Calculated properties

In experiments on KF (Fm-3m) at ambient pressure, the Debye temperature is 336 K (from elastic constants at 4.2 K). In experiments on KF (NaCl structure, Fm-3m) at ambient pressure, the transverse speed of sound is 2.548 km/s (polycrystal, derived from elastic constants and density, VRH average). In experiments on KF (rock salt, Fm-3m) at ambient pressure, the Poisson's ratio is 0.275 (295 K, Hill average of single-crystal constants, ultrasonic pulse) and the longitudinal speed of sound is 4.63 km/s (300 K, Hill average of single-crystal constants, ultrasonic pulse). DFT-PBEsol gives rock-salt potassium fluoride (at 5 GPa) a Poisson's ratio (Hill average) of 0.335, a longitudinal speed of sound in a polycrystal of 5.443 km/s, a transverse speed of sound in a polycrystal of 2.714 km/s and an elastic Debye temperature of 355.6 K. Experimentally, BAs (F-43m) at ambient pressure has a Debye temperature of 668 K (single crystal, calorimetric, low-temperature heat capacity). Experimentally, BAs (cubic, F-43m) at ambient pressure has a Poisson's ratio of 0.22. DFT-PBE gives cubic boron arsenide (F-43m) (at 6 GPa) a Poisson's ratio (Hill average) of 0.169, a longitudinal speed of sound in a polycrystal of 7.923 km/s, a transverse speed of sound in a polycrystal of 5.002 km/s and an elastic Debye temperature of 689.9 K.